Calculated properties

[DFT (r2SCAN)] Sr3CaRe2N6 (space group P-3m1): computed minimum vertical gap between the valence and conduction bands = 2.12 eV, computed electronic band gap E_g with SOC included = 2.05 eV
[HSE06 + SOC] CuGa2AsSe2 (space group I-4m2): intrinsic conductivity normalised by the relaxation time τ at 600 K = 0.0010 ×10¹⁸ per Ω m s, intrinsic conductivity normalised by the relaxation time τ at 900 K = 0.029 ×10¹⁸ per Ω m s
[r2SCAN+rVV10] C30H32N2O2S2Si2 (space group P-1): mean N Bader volume = 15.9 Å^3, mean H Bader volume = 7.0 Å^3, mean Si Bader volume = 4.4 Å^3, mean C Bader volume = 11.8 Å^3, mean O Bader volume = 14.4 Å^3, mean S Bader volume = 26.7 Å^3
[DFT (r2SCAN)] Ag2ZnSnSTe3 (space group Cm): min. optical phonon freq. at Γ (imag. as negative) = 32.53 cm⁻¹
[DFT (r2SCAN)] ZrPd5P (space group P4/mmm): 11 component of the elastic stiffness tensor in Voigt notation = 233 GPa, 12 component of the elastic stiffness tensor in Voigt notation = 172 GPa, 13 component of the elastic stiffness tensor in Voigt notation = 137 GPa, 33 component of the elastic stiffness tensor in Voigt notation = 265 GPa, 44 component of the elastic stiffness tensor in Voigt notation = 54.1 GPa, 66 component of the elastic stiffness tensor in Voigt notation = 88.8 GPa
[DFT (r2SCAN)] MgTi(BO3)2 (space group R-3), temperature: 300: highest principal lattice thermal conductivity (LTC) at 300 K from an r2SCAN phonon BTE calculation = 14.43 W/(m K), mean κ_lat at 300 K with no phonon–isotope scattering (r2SCAN phonon BTE) = 13.18 W/(m K), r2SCAN BTE 4ph share of heat-carrying phonon scattering at T = 300 K = 4.6 %, phonon mean free path at 50% cumulative lattice thermal conductivity at 300 K (BTE, r2SCAN) = 24.9 nm, lattice thermal conductivity along the a axis at 300 K from the Boltzmann transport equation with r2SCAN = 14.43 W/(m K), lattice contribution to the thermal conductivity along b at 300 K (Boltzmann transport, r2SCAN meta-GGA) = 14.43 W/(m K)
[r2SCAN+rVV10] CsTlAgCl4 (space group Cmcm): n(Cs 5p) per atom summed over filled states = 6.0, barycentre of the filled part of the Cs 5p band referenced to the Fermi energy = -6.78 eV, n(Tl 6s) per atom summed over filled states = 2.0, barycentre of the filled part of the Tl 6s band referenced to the Fermi energy = -3.71 eV, n(Tl 6p) per atom summed over filled states = 0.7, n(Ag 4d) per atom summed over filled states = 9.5
[DFT (r2SCAN)] SrCaNBr (space group R3m): first-neighbor distance r(Ca–N) = 2.50 Å, first-neighbor distance r(Sr–N) = 2.59 Å, first-neighbor distance r(Ca–Br) = 3.10 Å
[r2SCAN+U] Ac3WO7 (space group Cmcm): size of the spin moment per tungsten atom with spin-orbit interaction included = 0.44 μ_B
[hybrid DFT (HSE06)] Ba2V2O7 (space group C2/m): computed minimum vertical gap between the valence and conduction bands = 5.00 eV, computed electronic band gap E_g with SOC included = 4.88 eV; vs measured: Ba2V2O7 (P-1): band gap = 3.09 eV (powder, UV-visible absorption edge)
[DFT (r2SCAN)] La4As2O4S5 (space group P1): DOS effective mass m_d* of the conduction band = 4.6 m_0, effective density of states in the conduction band at 300 K = 2.5e+20 cm⁻³, CB1–CB2 separation = 0.17 eV, effective mass of holes = 3.5 m_0, density-of-states mass m_d* for holes = 5.7 m_0, N_v at 300 K = 3.4e+20 cm⁻³
[DFT (r2SCAN)] AgGa3Al4 (space group Imm2): cell volume per atom = 17.4 A^3/atom
[hybrid DFT (HSE06)] Ba2N2F (space group C2/c): computed band gap = 0.00 eV
[r2SCAN+rVV10] Ba6As2NS (space group P21/c): electric field gradient V_zz at As = -3.03 ×10²¹ V/m², As quadrupolar asymmetry parameter η_Q = 0.69, magnitude of e²qQ/h at the As site = 22.8 MHz, As NQR frequency ν_NQR (highest line) = 12.3 MHz, electric field gradient V_zz at N = 0.90 ×10²¹ V/m², N quadrupolar asymmetry parameter η_Q = 0.88
[DFT (r2SCAN)] Cr3S4-type FeTi2S4, (20-1) surface plane, outermost layer S, subsurface Ti: site-projected magnetic moment of the outermost Ti atoms = 0.25 μ_B, site-projected magnetic moment of the outermost Fe atoms = 2.95 μ_B
[DFT (r2SCAN)] WFe2Pt9 (space group P4/mmm) (remark: metallic, and in good metals electrons carry most of the heat): K/μ = 2.55, speed of sound (longitudinal) = 4.53 km/s, transverse sound velocity = 2.30 km/s, average acoustic velocity = 2.57 km/s, T_Debye = 311 K, minimal lattice thermal conductivity (k_min) = 0.84 W/(m K)
[DFT (r2SCAN)] Sc3PtIn2 (space group Cmmm): bare Drude plasma energy = 2.88 eV, minimum unscreened ħω_p over polarizations = 2.47 eV, lowest volume plasmon energy E_p = 12.44 eV, solar absorptance α_s (opaque) = 46 %, daylight transmittance of a 10 nm film = 26 %, bandwidth of hyperbolic dispersion = 0.00 eV
[hybrid DFT (HSE06)] TaNi3 (space group R-3m), (0001) surface plane, 19.2 Å slab (remark: doubtful: it includes the strain energy of another functional's geometry): E_surf = 2.35 J/m²
[r2SCAN with HSE06 band edges] CaMgSe2 (space group R-3m), Se vacancy (remark: further charges may be stable): spectral width of the emission at T = 300 K (h⁺ capture, initial q = +1) = 0.48 eV
[r2SCAN+rVV10] P4/mmm CoPt(101) on P21/c La2Si2O7(001) (remark: this method failed a lab check: work of separation): ideal work of separation (W_sep) = 1.19 J/m²
[DFT (r2SCAN)] Ba3SnO5 (space group I4/mcm): cell volume per atom = 18.5 A^3/atom
[DFT (r2SCAN)] La2CuN2F2 (space group I4/mmm), T = 300 K: 50% quantile of the κ_L-weighted phonon frequency distribution = 72 cm⁻¹, 90% quantile of the κ_L-weighted phonon frequency distribution = 232 cm⁻¹
[r2SCAN+U] Mg30CrVO32 (space group P4/mmm): μ_Cr = 3.17 μ_B, μ_V = -2.23 μ_B
[a fit to the RPA's screening (on r2SCAN's bands)] Ga6TeSe4S4 (space group Pmmn): inverse screening radius = 1.22 Å⁻¹